First-principles data

crystal, space group, theory, B_0 [GPa], observed
LaSi2NbO8, #119, DFT-PBEsol, 185, -
LaY2As3, #164, r²SCAN+rVV10, 79, -
CsH3Cu2S2O10, #12, DFT-PBEsol, 24, -
In5As3Sb2, #44, DFT-PBEsol, 50, -
CaLaNiZn, #38, DFT-r2SCAN, 43, -
SnTiSSe3, #6, r²SCAN+rVV10, 32, -
RbCsZnO2, #107, N12, 23, -
diaspore (aluminium oxyhydroxide), #62, DFT-r2SCAN, 155, bulk modulus = 145.3 GPa (ultrasonics by Haussühl)
C12H13F3N2O5, P1, r²SCAN+rVV10, 18, -
Sr2Al2SiO7, Cmm2, DFT-r2SCAN, 103, -
TiNiCuAl, #216, DFT-r2SCAN, 166, -
CoInTaS3, P21/m, DFT-r2SCAN, 40, -
Ti3NbO8, #10, r²SCAN+rVV10, 229, -
MnFeRu4Ga2, P4/mmm, DFT-r2SCAN, 231, -
MoRu3Al2, #65, PET-OMat-S (machine-learned potential), 220, -
ErPdBi, F-43m, HSE06+D3, 103, -
CaAu, Cmcm, DFT-r2SCAN, 53, -
Rb3Au7, #65, DFT-r2SCAN, 55, -
lanthanum monoxide, #70, r²SCAN+rVV10, 59, -
Nd3MoO7, P212121, r²SCAN+U, 121, -
Zr5SnGe2, #140, DFT-r2SCAN, 122, -
HgBe3S3Se, #25, DFT-r2SCAN, 82, -
Ba2MgAs2, Ibam, r²SCAN+rVV10, 42, -
Zr3Ir2PdZnAl2, #38, DFT-r2SCAN, 163, -